Calculated properties

RbP7 (space group Pbcm) was studied in r²SCAN+rVV10, where its energy above the ground-state hull equals 0.0 meV atom⁻¹, its cohesive energy (E_coh) equals 3.44 eV atom⁻¹ and its density equals 2.54 g cm⁻³.
MoTi5C4Si2 (space group P3m1) was studied in SevenNet-l3i5 (machine-learned potential), where its B0 equals 204 GPa.
Cu2ZnGeSe4(001) covered by CuS2(100) was studied in r²SCAN+rVV10 with HSE06 band edges (remark: this method failed a lab check: a barrier's change between two metals on one substrate), where its n-type Schottky barrier height equals 0.45 eV and its p-type Schottky barrier height equals 0.34 eV.
Within r²SCAN+rVV10, the (110) surface of Pb2Tl2Te3 (space group C2/c) is found to have an E_surf of 0.3 J/m².
Within r²SCAN+rVV10, SnSe(010) (Cmcm) deposited on WSe2(0001) is found to have a work of separation per unit area of 0.429 J/m², a minimum distance across the interface d_min of 3.49 Å and an interfacial dipole energy of -0.0843 eV.
β-K2CO3 was studied in r2SCAN meta-GGA, where its energy above the ground-state hull equals 0.0 meV atom⁻¹, its cohesive energy (E_coh) equals 4.88 eV atom⁻¹ and its density equals 2.47 g cm⁻³. Measurements on K2CO3 (monoclinic, P21/c) find a density of 2.428 g/cm³ (292 K).
Within r2SCAN meta-GGA, PtRh2Hf (space group P4/mmm) is found to have a B0 of 247 GPa.
Within SevenNet-0 (machine-learned potential), Sc6PtS2 (space group P-62m) is found to have a C44 of 36.58 GPa, a Voigt-Reuss-Hill Poisson ratio ν_VRH of 0.363, a polycrystalline longitudinal sound velocity of 5.328 km/s, a polycrystalline transverse sound velocity of 2.473 km/s and a Debye temperature from elastic wave velocities of 312.2 K.
BiRbS2 (space group R3m) was studied in mBJ, where its calculated band gap equals 2.1 eV. Experiment gives BiRbS2 (R-3m) a band gap of 1.36 eV (300 K, thermal gap).
Within AM05, Pb3Mg2S3Se2 (space group R-3m) (remark: doubtful: it includes the strain energy of another functional's geometry) is found to have a formation energy per atom of -0.9 eV atom⁻¹.
Within r2SCAN meta-GGA, Ga4RhHf (space group Cmcm) is found to have a mean net atomic charge of Hf from Bader analysis of 1.57 e, a mean net atomic charge of Rh from Bader analysis of -1.23 e and a mean net atomic charge of Ga from Bader analysis of -0.08 e.
quadruple perovskite Mn4Cu3BiO12 (double counting: fixed, bands: pbesol, kelvin: 600) was studied in PBEsol+DMFT at 600 K with a fixed double counting, paramagnetic, with an assumed rate for phonons, where its DMFT resistivity in the paramagnetic state at 600 K equals 526 uOhm cm and its DMFT thermopower in the paramagnetic state at 600 K equals -40.3 μV K⁻¹.
Within r²SCAN with spin–orbit coupling, MnMgCs2Cl6 (space group Fm-3m) is found to have a MAE density of -0.011 MJ/m³ and a MAE of -0.018 meV per magnetic atom.
Within r²SCAN+rVV10 with HSE06 band edges, I41/amd BaCu2O2(100) on Pbcn CaNb2O6(100) is found to have a ΔEv (film relative to the substrate) of 2.39 eV and a ΔEc (film relative to the substrate) of -0.313 eV.
Within r2SCAN meta-GGA, Sn3InPt4Hf4 (space group P-43m) is found to have a mean atomic volume of 21 A^3/atom.
PaOsPO (space group P4/nmm) was studied in r2SCAN meta-GGA, where its energy above the ground-state hull equals 0.0 meV atom⁻¹, its cohesive energy (E_coh) equals 7.19 eV atom⁻¹, its density equals 12.87 g cm⁻³ and its E_form (SOC) equals -2.014 eV atom⁻¹.
Within r2SCAN meta-GGA, Ta2CuLaO7Br (space group P4/mmm) is found to have a formation energy per atom of -2.8 eV atom⁻¹.
MnO5Se (space group C2/c) was studied in r²SCAN+U shifted to the HSE06 gap, where its calculated E_onset − Eg equals 0.06 eV, its linear absorption coefficient (direct transitions, 589 nm) equals 7.5 per μm and its maximum theoretical PV efficiency for a 0.5-micrometer-thick absorber (direct absorption only) equals 22.6 %.
Within r2SCAN meta-GGA, the (110) surface of GaAlSb2 (space group I-42d) (8.7 Å film) is found to have a valence band maximum below the vacuum level of 4.9 eV.
Fm-3m Pd(111) on R-3 NaBiO3(0001) was studied in r²SCAN+rVV10 (remark: this method failed a lab check: work of separation), where its work of separation per unit area equals 1.33 J/m².
Ir4Ta4NaBa3 (space group I4mm) was studied in PET-MAD-S 1.6 (machine-learned potential), where its mean atomic volume equals 27 A^3/atom.
Within DFT (PBE), Ni2SiO4 spinel is found to have a C33 of 320 GPa, a C44 of 84.3 GPa and a C66 of 84.3 GPa. In experiments on Ni2SiO4 (Fd-3m), the C44 is 106 GPa (single crystal, 293 K, Brillouin spectroscopy).
Within r2SCAN meta-GGA, GaMgCsF6 (space group Imma) is found to have an energy above the ground-state hull of 0.0 meV atom⁻¹, a cohesive energy (E_coh) of 4.50 eV atom⁻¹ and a density of 4.21 g cm⁻³.
Ca2BiIrO8 (space group Cmmm) was studied in HSE06 with spin–orbit coupling (remark: The electrons are so heavy that they may hop rather than move in bands, which the calculation assumes), where its intrinsic Seebeck coefficient at 600 K with DOS scattering equals 1027 μV K⁻¹ and its intrinsic Seebeck coefficient at 900 K with DOS scattering equals 723 μV K⁻¹.
Within r²SCAN+rVV10 and r²SCAN, Ag2CdSnSe2S2 (space group Fmm2) (remark: signs depend on the cell's orientation) is found to have a piezoelectric constant d15 of -15.9 pC/N, a piezoelectric constant d24 of 19.0 pC/N, a piezoelectric constant d31 of -5.9 pC/N, a piezoelectric constant d32 of 7.0 pC/N and a piezoelectric constant d33 of -1.3 pC/N.
Sc2S3 (space group C2/c) was studied in HSE06 hybrid DFT, where its calculated band gap equals 1.9 eV. As measured, Sc2S3 (Fddd) has a band gap of 2.78 eV.
ZnAgPdHf (space group F-43m) was studied in r2SCAN meta-GGA, where its Hf 5d electron count per atom (filled states) equals 3.2, its occupied Hf 5d band centre relative to EF equals -2.61 eV, its Pd 4d electron count per atom (filled states) equals 9.3, its occupied Pd 4d band centre relative to EF equals -3.58 eV, its Ag 4d electron count per atom (filled states) equals 9.7 and its occupied Ag 4d band centre relative to EF equals -5.76 eV.
Within r2SCAN meta-GGA, IrSi64 (space group P-43m) is found to have an Ir 5d projected DOS at the Fermi level (states/eV per Ir atom) of 2.03 and a Si 3p projected DOS at the Fermi level (states/eV per Si atom) of 0.077.
Within r²SCAN+U+rVV10, CoCd3Cl8 (space group R-3m) is found to have a me* (DOS) of 13 m₀, an effective density of states in the conduction band at 300 K of 1.1e+21 cm^-3, an energy of the next same-spin conduction band above the lowest conduction band of 0.58 eV, a mh* of 3.2 m₀, a density-of-states mass md* for holes of 4.2 m₀ and a Nv at 300 K of 2.2e+20 cm^-3.
Au14PdSb (space group Amm2) was studied in r2SCAN meta-GGA, where its mean net atomic charge of Pd from Bader analysis equals -0.01 e, its mean net atomic charge of Au from Bader analysis equals -0.05 e and its mean net atomic charge of Sb from Bader analysis equals 0.67 e.
Ga4Pd2Mg3 (space group C2/m) was studied in r2SCAN meta-GGA, where its DOS at the Fermi level equals 0.31 per eV per atom.
Within r²SCAN with HSE06 band edges, a hydrogen interstitial defect (H_i) in Au2SrO4 (space group I41/a) is found to have a number of unpaired spins in charge state +1 of 0.00, a number of unpaired spins in charge state 0 of 1 and a number of unpaired spins in charge state -1 of 0.00.